Task: estimate the DFT (PBEsol) result for a cobalt substitutional on platinum (CoPt) (site 3 of 5) in RuPt12Pd3 (#123) (1-in-24 replacement).
Answer: lattice constant a 3.883 angstrom, cell parameter along the c axis 15.60 angstrom, average of the 12 shortest interatomic distances from the doping site 2.731 angstrom and volumetric strain based on volume per atom -0.717 %

Task: estimate the hybrid DFT (HSE06) result for NaLiBeGeSe4 (I-4) (+0.5% uniaxial strain along [001]).
Answer: lattice constant a 6.203 angstrom, cell parameter along the c axis 9.624 angstrom, mass density 3.834 g/cm3, mean nearest-neighbour distance 2.385 angstrom, shortest Se nearest-neighbour distance 2.249 angstrom and distance from selenium to the furthest atom in its first coordination sphere 2.827 angstrom

Q: What does HSE06+D3 give for CdBi2S4 (#166) (-0.75% uniaxial deformation along [1-100])?
A: The lattice constant a is 3.957 angstrom, the cell parameter along the c axis is 37.65 angstrom, the mass density is 6.397 g/cm3, the mean nearest-neighbour distance is 2.700 angstrom, the shortest S nearest-neighbour distance is 2.689 angstrom and the distance from sulfur to the furthest atom in its first coordination sphere is 2.968 angstrom.

Task: estimate the r²SCAN+rVV10 result for CsCl-type TiRu.
Answer: lattice constant a 3.058 angstrom
As measured, TiRu (Pm-3m) has a = 3.07 Å (B2).

Q: What does r²SCAN+D3(BJ) give for PtTe (R-3m)?
A: The lattice constant a is 3.956 angstrom, the cell parameter along the c axis is 20.20 angstrom, the mass density is 11.74 g/cm3, the mean nearest-neighbour distance is 2.598 angstrom, the shortest Pt nearest-neighbour distance is 2.598 angstrom and the distance from platinum to the furthest atom in its first coordination sphere is 2.725 angstrom.
As measured, it has a = 3.961, c = 19.815 Å (ZrCl-type rhombohedral, 200 K, hexagonal setting, single crystal x-ray diffraction).

Task: estimate the HSE06+D3 result for C2H5N3O3 (Cc).
Answer: lattice constant a 9.305 angstrom, b lattice parameter 3.675 angstrom, cell parameter along the c axis 12.70 angstrom, mass density 1.830 g/cm3, mean nearest-neighbour distance 1.085 angstrom and lattice angle β of the conventional cell 95.77 degrees
When it is measured, a = 9.397, b = 3.673, c = 12.751 Å (single crystal, 77 K, single-crystal X-ray diffraction, on the paper's own axes).

Task: estimate the DFT (PBE) result for anatase TiO2.
Answer: lattice constant a 3.799 angstrom and cell parameter along the c axis 9.701 angstrom
When TiO2 (I41/amd) is measured, a = 3.78, c = 9.51 Å (anatase, single crystal).

Task: estimate the DFT (r2SCAN) result for CoPd2Sb8 (P-1).
Answer: lattice constant a 5.578 angstrom, b lattice parameter 6.599 angstrom, cell parameter along the c axis 7.511 angstrom, mass density 7.966 g/cm3, mean nearest-neighbour distance 2.608 angstrom and mean shortest distance from Sb to any other atom 2.597 angstrom

Q: What does optB86b-vdW give for D03 Mn3Si?
A: The lattice constant a is 5.586 angstrom.
In experiments on Mn3Si (Fm-3m), a = 5.72 Å (D0_3).

Task: estimate the DFT (PBEsol) result for an arsenic substitutional on germanium (AsGe) in YFe2Ge2 (#139) (As doping level: 25%).
Answer: lattice constant a 3.967 angstrom, cell parameter along the c axis 9.780 angstrom, average of the 5 shortest interatomic distances from the doping site 2.339 angstrom and volumetric strain based on volume per atom -0.499 %

Task: estimate the DFT (r2SCAN) result for pyrochlore Nd2Zr2O7.
Answer: lattice constant a 10.709 angstrom
Experimentally, it has a = 10.683 Å (cubic pyrochlore, 300 K, powder x-ray diffraction).

Q: What does DFT (r2SCAN) give for Pb substituting for Al (next to 6 Al and 6 Co) in Co2Al5 (P63/mmc) (1 in 20)?
A: The lattice constant a is 7.730 angstrom, the cell parameter along the c axis is 7.547 angstrom, the average of the 12 shortest interatomic distances from the doping site is 2.697 angstrom and the volumetric strain based on volume per atom is 3.788 %.

Task: estimate the HSEsol result for CsDyZnTe3 (Cmcm).
Answer: lattice constant a 4.361 angstrom, b lattice parameter 16.830 angstrom and cell parameter along the c axis 11.532 angstrom
When it is measured, a = 4.384, b = 16.709, c = 11.619 Å (153 K, diffraction, on the paper's own axes).

Q: What does DFT (PBEsol) give for TbRu2B2 (#139) (-1.5% uniaxial deformation along [110])?
A: The lattice constant a is 3.849 angstrom, the cell parameter along the c axis is 9.246 angstrom, the mass density is 9.280 g/cm3, the mean nearest-neighbour distance is 2.295 angstrom, the shortest Tb nearest-neighbour distance is 3.008 angstrom and the distance from terbium to the furthest atom in its first coordination sphere is 3.192 angstrom.

Task: estimate the revPBE+D3 result for thio-LISICON Li4GeS4.
Answer: lattice constant a 13.772 angstrom, b lattice parameter 7.525 angstrom and cell parameter along the c axis 5.976 angstrom
In the lab, it shows a = 14.034, b = 7.755, c = 6.15 Å (diffraction, on the paper's own axes).

Q: What does DFT (r2SCAN) give for Y4PtGa3 (#44)?
A: The lattice constant a is 3.965 angstrom, the b lattice parameter is 4.340 angstrom, the cell parameter along the c axis is 21.80 angstrom, the mass density is 6.728 g/cm3, the mean nearest-neighbour distance is 2.838 angstrom and the shortest Pt nearest-neighbour distance is 2.781 angstrom.

Task: estimate the hybrid DFT (HSE06) result for Mg5ZnSe3Te3 (P3m1) (-0.75% biaxial strain in the (11-20) plane).
Answer: lattice constant a 4.338 angstrom, cell parameter along the c axis 21.11 angstrom, mass density 3.865 g/cm3, mean nearest-neighbour distance 2.595 angstrom, shortest Zn nearest-neighbour distance 2.471 angstrom and distance from zinc to the furthest atom in its first coordination sphere 2.670 angstrom

Q: What does DFT (r2SCAN) give for Pb substituting for Ca in CaYSe2 (P4/mmm) (1 in 8)?
A: The lattice constant a is 4.130 angstrom, the cell parameter along the c axis is 5.848 angstrom, the average of the 6 shortest interatomic distances from the doping site is 2.967 angstrom and the volumetric strain based on volume per atom is 1.163 %.

Task: estimate the r²SCAN+D3(BJ) result for 3R-NbSe2 (#160) ((0001)-plane biaxial strain: +1%).
Answer: lattice constant a 3.493 angstrom, cell parameter along the c axis 19.07 angstrom, mass density 6.202 g/cm3, mean nearest-neighbour distance 2.605 angstrom, shortest Nb nearest-neighbour distance 2.603 angstrom and distance from niobium to the furthest atom in its first coordination sphere 2.609 angstrom
Experiment gives unstrained NbSe2 (3R, R3m) a = 3.459 Å. Experiment gives unstrained NbSe2 (hexagonal, P63/mmc) a density of 6.3 g/cm³ (298 K).

Q: What does DFT (r2SCAN) give for MnNi5 (#10)?
A: The lattice constant a is 3.530 angstrom, the b lattice parameter is 3.535 angstrom, the cell parameter along the c axis is 5.561 angstrom, the mass density is 8.793 g/cm3, the mean nearest-neighbour distance is 2.465 angstrom and the average distance d_avg from Mn to the 12 nearest atoms is 2.506 angstrom.

Task: estimate the DFT (r2SCAN) result for GaAl2N2P (#156).
Answer: lattice constant a 3.353 angstrom, cell parameter along the c axis 8.430 angstrom, mass density 3.696 g/cm3, mean nearest-neighbour distance 1.989 angstrom, shortest Ga nearest-neighbour distance 1.962 angstrom and distance from gallium to the furthest atom in its first coordination sphere 2.028 angstrom

Q: What does vdW-DF2 give for MgIn2S4 (Imma)?
A: The lattice constant a is 7.876 angstrom, the b lattice parameter is 7.815 angstrom and the cell parameter along the c axis is 11.029 angstrom.

Task: estimate the DFT (r2SCAN) result for a lead substitutional on niobium (PbNb) (6-fold site) in Nb3Si2 (#127) (1-in-18 replacement).
Answer: lattice constant a 6.759 angstrom, cell parameter along the c axis 3.553 angstrom, average of the 6 shortest interatomic distances from the doping site 2.807 angstrom and volumetric strain based on volume per atom 2.178 %

Task: estimate the DFT (r2SCAN) result for InBi3Se2Te4 (#44).
Answer: lattice constant a 4.350 angstrom, b lattice parameter 6.282 angstrom, cell parameter along the c axis 22.98 angstrom, mass density 7.457 g/cm3 and mean nearest-neighbour distance 3.033 angstrom

Task: estimate the DFT (r2SCAN) result for RuWO5 (#51).
Answer: lattice constant a 6.874 angstrom, b lattice parameter 3.731 angstrom and cell parameter along the c axis 6.209 angstrom

Q: What does DFT (r2SCAN) give for a silicon substitutional on aluminum (SiAl) in Ca4Zn2Al (#166) (1-in-4 replacement)?
A: The lattice constant a is 5.152 angstrom, the cell parameter along the c axis is 25.48 angstrom, the average of the 14 shortest interatomic distances from the doping site is 3.353 angstrom and the volumetric strain based on volume per atom is -0.534 %.

Q: What does r²SCAN+rVV10 give for a nickel substitutional on germanium (NiGe) in orthorhombic CuGeO3 (#51) (1-in-6 replacement) (remark: not the ground state; doubtful)?
A: The lattice constant a is 8.242 angstrom, the b lattice parameter is 2.932 angstrom, the cell parameter along the c axis is 4.752 angstrom, the average of the 4 shortest interatomic distances from the doping site is 1.835 angstrom and the volumetric strain based on volume per atom is -1.413 %.

Task: estimate the DFT (r2SCAN) result for an indium substitutional on gallium (In_{Ga}) in VRh3Ga2 (#123) (1-in-8 replacement).
Answer: lattice constant a 2.866 angstrom, cell parameter along the c axis 10.05 angstrom, average of the 12 shortest interatomic distances from the doping site 2.745 angstrom and volumetric strain based on volume per atom 1.958 %

Task: estimate the hybrid DFT (HSE06) result for Ca4H6BrCl (#12) (+3% uniaxial deformation along [010]).
Answer: lattice constant a 15.05 angstrom, b lattice parameter 3.995 angstrom, cell parameter along the c axis 6.649 angstrom, mass density 2.619 g/cm3, mean nearest-neighbour distance 2.417 angstrom and shortest Cl nearest-neighbour distance 3.020 angstrom

Task: estimate the r²SCANh result for orthorhombic GdMnO3.
Answer: lattice constant a 5.863 angstrom, b lattice parameter 7.413 angstrom and cell parameter along the c axis 5.315 angstrom
In the lab, it shows a = 5.866, b = 7.431, c = 5.318 Å (diffraction, on the paper's own axes).

Q: What does r²SCAN+D3 give for orthorhombic GeS2 (#43)?
A: The lattice constant a is 11.760 angstrom, the b lattice parameter is 22.523 angstrom and the cell parameter along the c axis is 6.891 angstrom.
In experiments on it, a = 11.66, b = 22.34, c = 6.86 Å (diffraction, on the paper's own axes).

Q: What does DFT (r2SCAN) give for SiO2 (#19)?
A: The lattice constant a is 6.934 angstrom, the b lattice parameter is 7.056 angstrom, the cell parameter along the c axis is 7.057 angstrom, the mass density is 2.312 g/cm3, the mean nearest-neighbour distance is 1.612 angstrom and the shortest Si nearest-neighbour distance is 1.612 angstrom.
Experiment gives SiO2 (amorphous, fused quartz glass) a density of 2.2 g/cm³ (293 K).